{"compound": "(001) orthorhombic BaP4Te2 surface", "space_group": "Pnma", "system": "outermost layer Te, subsurface P, P, BaTe and 2 P, from the bulk band edges", "method": "r²SCAN+rVV10", "surface electron affinity [eV]": 3.77}
{"compound": "(110) orthorhombic Rb4P21I surface", "space_group": "Cmcm", "system": "outermost layer a half-occupied layer of P, subsurface I, from the bulk band edges", "method": "DFT-HSE06", "surface electron affinity [eV]": 3.22}
{"compound": "MgAlO(PO4)", "space_group": "P21/c", "system": "(110) surface, ending in O over O, O and P, from the bulk band edges", "method": "DFT-r2SCAN", "surface electron affinity [eV]": 4.39}
{"compound": "(010) monoclinic K2CuP4O12 surface", "space_group": "Cc", "system": "outermost layer 2 O, subsurface 2 P, from the bulk band edges", "method": "DFT-r2SCAN", "surface electron affinity [eV]": 6.36}
{"compound": "(10-11) rhombohedral Ti2FeNiSb2 surface", "space_group": "R3m", "system": "outermost layer Ni, subsurface Sb, from the bulk band edges", "method": "DFT-HSE06", "surface electron affinity [eV]": 3.00}
{"compound": "(001) monoclinic Sr2MnMoO6 surface", "system": "outermost layer O, subsurface 2 Sr, from the bulk band edges", "method": "DFT-HSE06", "surface electron affinity [eV]": 1.52}
{"compound": "Y2Se3", "space_group": "Fddd", "system": "(103) surface, ending in Y2Se3 over Y2Se3, from the bulk band edges", "method": "DFT-HSE06", "surface electron affinity [eV]": 3.72}
{"compound": "InAuSb2", "space_group": "P3m1", "system": "(11-20) surface, 6.4 Å film", "method": "PBEsol+D3(BJ)", "surface electron affinity [eV]": 4.45}
{"compound": "KAu(SO4)2", "space_group": "C2/c", "system": "(100) surface, ending in O over S, O and O, from the bulk band edges", "method": "DFT-r2SCAN", "surface electron affinity [eV]": 7.20}
{"compound": "Sr2OTe", "space_group": "Cmcm", "system": "(110) surface, 8.1 Å film", "method": "HISS+SOC", "surface electron affinity [eV]": 1.77}
{"compound": "(210) cubic Ca6HfO8 surface", "space_group": "Fm-3m", "system": "outermost layer HfO2 (out of Ca2HfO2), subsurface O, from the bulk band edges", "method": "DFT-HSE06", "surface electron affinity [eV]": 0.26}
{"compound": "(11-20) rhombohedral MgZnTe2 surface", "space_group": "R3m", "system": "outermost layer MgZnTe2, subsurface MgZnTe2, from the bulk band edges", "method": "r²SCAN+rVV10", "surface electron affinity [eV]": 3.80}
{"compound": "(001) perovskite YGaO3 surface", "space_group": "Pnma", "system": "7.9 Å film", "method": "HSE03+SOC", "surface electron affinity [eV]": 2.84}
{"compound": "(11-20) rhombohedral CdZnTeSe surface", "space_group": "R3m", "system": "outermost layer CdZnTeSe, subsurface CdZnTeSe, from the bulk band edges", "method": "r²SCAN+rVV10", "surface electron affinity [eV]": 4.40}
{"compound": "(011) orthorhombic LaYO3 surface", "space_group": "Ibca", "system": "outermost layer O, subsurface Y, from the bulk band edges", "method": "DFT-r2SCAN", "surface electron affinity [eV]": 0.53}
{"compound": "delafossite CuGaO2", "space_group": "R-3m", "system": "(01-15) surface, ending in half a plane of Cu over O, from the bulk band edges", "method": "DFT-HSE06", "surface electron affinity [eV]": 2.89}
{"compound": "Sc3WO7", "space_group": "C2221", "system": "(011) surface, ending in 2.5 O (out of 3 O) over 2 O, from the bulk band edges", "method": "r²SCAN+U", "surface electron affinity [eV]": 3.69}
{"compound": "(0001) hexagonal WS2 surface", "space_group": "P-6m2", "system": "outermost layer S, subsurface W, from the bulk band edges", "method": "r²SCAN+rVV10", "surface electron affinity [eV]": 4.04, "expt.": "WS2 (R3m): surface electron affinity 3.62 eV (film, 1 layer, inverse photoemission with UPS)"}
{"compound": "(100) monoclinic Sr2B2O5 surface", "space_group": "P21/c", "system": "outermost layer O, subsurface Sr and O, from the bulk band edges", "method": "DFT-r2SCAN", "surface electron affinity [eV]": -0.03}
{"compound": "(100) cubic Co3S4 surface", "space_group": "Fd-3m", "system": "outermost layer Co, subsurface 2 S, from the bulk band edges", "method": "DFT-r2SCAN", "surface electron affinity [eV]": 5.17}
{"compound": "(001) tetragonal CrTaF6 surface", "space_group": "I4/mmm", "system": "outermost layer F, subsurface CrTaF4, from the bulk band edges", "method": "DFT-r2SCAN", "surface electron affinity [eV]": 3.68}
{"compound": "(001) orthorhombic CsYbI3 surface", "space_group": "Pnma", "system": "4.2 Å film", "method": "DFT-PBEsol", "surface electron affinity [eV]": 2.67}
{"compound": "(011) monoclinic Ba3Sb4O surface", "space_group": "P21/c", "system": "outermost layer Sb, subsurface Sb and Sb, from the bulk band edges", "method": "DFT-HSE06", "surface electron affinity [eV]": 2.99}
{"compound": "(110) triclinic BaAs2Te2Se6 surface", "space_group": "P-1", "system": "8.6 Å film", "method": "DFT-r2SCAN", "surface electron affinity [eV]": 3.79}
{"compound": "(010) monoclinic CdZn3Te4 surface", "space_group": "Cm", "system": "10.9 Å film", "method": "r²SCAN+D4", "surface electron affinity [eV]": 3.44}
{"compound": "(101) tetragonal In2TeSe4 surface", "space_group": "I4/m", "system": "outermost layer Se, subsurface In, from the bulk band edges", "method": "r²SCAN+rVV10", "surface electron affinity [eV]": 4.30}
{"compound": "(112) tetragonal HgCdTe2 surface", "space_group": "P-4m2", "system": "outermost layer HgCdTe2, subsurface HgCdTe2, from the bulk band edges", "method": "r²SCAN+rVV10", "surface electron affinity [eV]": 4.92}
{"compound": "(001) tetragonal AgCuIn2Te4 surface", "space_group": "I-4", "system": "outermost layer a half-occupied layer of Te, subsurface CuIn, from the bulk band edges", "method": "DFT-HSE06", "surface electron affinity [eV]": 3.84}
{"compound": "C12H12Cl4Cu2N6", "space_group": "C2/c", "system": "(110) surface, ending in H over H (out of CH2), N, H, CH (out of CH2), C and 2 C, from the bulk band edges", "method": "DFT-HSE06", "surface electron affinity [eV]": 3.25}
{"compound": "(010) orthorhombic Cd3ZnS2Se2 surface", "space_group": "Amm2", "system": "15.8 Å film", "method": "DFT (LDA)", "surface electron affinity [eV]": 4.22}
{"compound": "Al2S3", "space_group": "R-3c", "system": "(10-11) surface, ending in S over Al, S and Al, from the bulk band edges", "method": "DFT-HSE06", "surface electron affinity [eV]": 4.22}
{"compound": "(103) tetragonal K4Ru2OCl10 surface", "space_group": "I4/mmm", "system": "outermost layer a half-occupied layer of KO, subsurface 2 Cl, from the bulk band edges", "method": "r²SCAN+rVV10", "surface electron affinity [eV]": 5.05}